Reported measurements

- C8HCsN4O2 (P-1, 32 atoms per cell, 295 K, diffraction): unit-cell volume (experimental) 475.9 Å³